First-principles data

1. monoclinic Cd3Zn6Se3AsTe5 in Cm, middle pair: HSE06 computed width of the largest electronic gap close to EF 1.196 eV, computed HOMO-LUMO gap 0.000 eV
2. Ga8Te2Se5S in P1: LDA computed width of the largest electronic gap close to EF 0.496 eV, computed HOMO-LUMO gap 0.496 eV
3. orthorhombic In3Ga2Al3N8 in Cmm2, lead-for-gallium substitution (site 2 of 2), 1 in 4: EV93 computed width of the largest electronic gap close to EF 0.780 eV, computed HOMO-LUMO gap 0.000 eV
4. Ba3ZrFe2O9 in P-3m1, K substituting for Ba (site 2 of 2), 1 in 9: HSE06 (remark: doubtful: the cell isn't fully relaxed) computed width of the largest electronic gap close to EF 1.634 eV, computed HOMO-LUMO gap 1.634 eV, net spin magnetization integrated over the cell 23 μ_B, maximum spin magnetic moment on a single atom 3.998 μ_B
5. TiSnS2Se2 in P-3m1, neutral Se vacancy, 54-atom cell: HSE06+D3(BJ) computed width of the largest electronic gap close to EF 0.609 eV, computed HOMO-LUMO gap 0.026 eV, net spin magnetization integrated over the cell 0.000 μ_B, maximum spin magnetic moment on a single atom 0.005 μ_B
6. triclinic LuAlNb2O8 in P1, tantalum-for-niobium substitution (6-fold site), 1 in 6: HSE06 computed width of the largest electronic gap close to EF 4.910 eV, computed HOMO-LUMO gap 4.910 eV
7. bixbyite gallium oxide: HSE06@PBE computed width of the largest electronic gap close to EF 4.146 eV, computed HOMO-LUMO gap 4.146 eV; vs measured: Ga2O3 (C2/m): band gap 4.9 eV (bulk)
8. trigonal Ba2SH2 in P-3m1, selenium-for-sulfur substitution, 1 in 6: PBEsol computed width of the largest electronic gap close to EF 1.892 eV, computed HOMO-LUMO gap 1.892 eV
9. trigonal GeBi4Te7 in P-3m1, molybdenum-for-germanium substitution, 1 in 4: PBEsol (remark: doubtful: the moment doesn't fit the electron count, so bands are partly filled on this k-mesh) computed width of the largest electronic gap close to EF 0.412 eV, computed HOMO-LUMO gap 0.000 eV; vs measured: undoped GeBi4Te7 (P-3m1): band gap 0.22 eV (0 K)
10. RaAl2Te4 in I422, Y substituting for Ra, 1 in 4: PBEsol0 computed width of the largest electronic gap close to EF 1.737 eV, computed HOMO-LUMO gap 0.000 eV
11. rhombohedral Cu3TaS3Te in R3m: r²SCANh computed width of the largest electronic gap close to EF 2.358 eV, computed HOMO-LUMO gap 2.358 eV
12. monoclinic InAl5P4As2 in Pm, neutral phosphorus vacancy defect (site 3 of 4), 24-atom cell: PBEsol computed width of the largest electronic gap close to EF 0.234 eV, computed HOMO-LUMO gap 0.000 eV
13. LiHSe in Cc: r²SCAN+rVV10 computed width of the largest electronic gap close to EF 3.194 eV, computed HOMO-LUMO gap 3.194 eV
14. monoclinic Zn2SeTe in Cm, bromine-for-tellurium substitution (site 2 of 3), 1 in 9: r2SCAN computed width of the largest electronic gap close to EF 1.369 eV, computed HOMO-LUMO gap 0.000 eV; vs measured: undoped ZnSe0.5Te0.5 (alloy, F-43m): band gap 2.3 eV
15. monoclinic Ga5AlSb6 in Pm: HSE06 computed width of the largest electronic gap close to EF 0.894 eV, computed HOMO-LUMO gap 0.894 eV
16. RaIn2P2 in P63/mmc, Ga substituting for In, 1 in 12: HSE06 computed width of the largest electronic gap close to EF 0.439 eV, computed HOMO-LUMO gap 0.439 eV
17. Ca2AsH in Cmcm: HSE06 computed width of the largest electronic gap close to EF 1.780 eV, computed HOMO-LUMO gap 1.780 eV
18. triclinic HgGa2S2Se2 in P1, neutral sulfur vacancy defect (site 2 of 2), 35-atom cell: HSE06 computed width of the largest electronic gap close to EF 2.279 eV, computed HOMO-LUMO gap 2.279 eV
19. ZnIn3AsSe4 in P1, neutral Se interstitial, 36-atom cell: vdW-DF-cx computed width of the largest electronic gap close to EF 0.604 eV, computed HOMO-LUMO gap 0.604 eV
20. trigonal InYAl2N4 in P3m1, neutral yttrium-on-indium antisite defect, under +3% of biaxial strain in the (0001) plane (on the ordered crystal's own axes), 32-atom cell: HSE06 computed width of the largest electronic gap close to EF 2.712 eV, computed HOMO-LUMO gap 2.712 eV
21. β-mercury sulfide in F-43m, zinc-for-mercury substitution, 12.5% Zn: r²SCAN0 (remark: doubtful: differences from other cells or methods may come from unequal k-meshes, smearings or other settings) computed width of the largest electronic gap close to EF 1.547 eV, computed HOMO-LUMO gap 1.547 eV; vs measured: HgS (F-43m): optical gap 0.54 eV (film, absorption edge from transmission and reflection)
22. orthorhombic In3Al2P2As3 in Imm2, neutral arsenic interstitial, 30-atom cell: HSE06 (remark: doubtful: a missing or small moment may come from starting with too little spin, or none) computed width of the largest electronic gap close to EF 0.329 eV, computed HOMO-LUMO gap 0.000 eV, net spin magnetization integrated over the cell 0.000 μ_B, maximum spin magnetic moment on a single atom 0.000 μ_B
23. rhombohedral Na2Li2CaBi2 in R-3m, lanthanum-for-calcium substitution, 25% La: AM05 computed width of the largest electronic gap close to EF 0.341 eV, computed HOMO-LUMO gap 0.000 eV
24. orthorhombic In4NPAs2 in Pmm2, neutral phosphorus-on-indium antisite defect (next to 2 N), 32-atom cell: r2SCAN computed width of the largest electronic gap close to EF 0.406 eV, computed HOMO-LUMO gap 0.406 eV
25. RaSrHfSnO6 in F-43m: DD-RSH-CAM computed width of the largest electronic gap close to EF 6.726 eV, computed HOMO-LUMO gap 6.726 eV
26. SrZnSbF in P4/nmm, neutral O interstitial, 32-atom cell: HSE06 computed width of the largest electronic gap close to EF 1.027 eV, computed HOMO-LUMO gap 1.027 eV
27. ZnTa2N4 in I41/amd, Li substituting for Zn, 1 in 4: PBEsol+U computed width of the largest electronic gap close to EF 0.283 eV, computed HOMO-LUMO gap 0.000 eV
28. trigonal RbGaPH in P3m1, barium-for-rubidium substitution, 1 in 9: optB88-vdW computed width of the largest electronic gap close to EF 0.951 eV, computed HOMO-LUMO gap 0.000 eV
29. orthorhombic Ba3Sr4O7 in Immm: AM05 computed width of the largest electronic gap close to EF 2.371 eV, computed HOMO-LUMO gap 2.371 eV
30. orthorhombic HfSn2SiO8 in Immm: r2SCAN computed width of the largest electronic gap close to EF 2.856 eV, computed HOMO-LUMO gap 2.856 eV
31. rhombohedral Sr4N2HBr in R-3m, sulfur-for-nitrogen substitution, 1 in 8: PBEsol computed width of the largest electronic gap close to EF 1.608 eV, computed HOMO-LUMO gap 0.000 eV
32. BeCd2O3 in Cmc21, Hg substituting for Cd, 1 in 16: HSE06 computed width of the largest electronic gap close to EF 1.991 eV, computed HOMO-LUMO gap 1.991 eV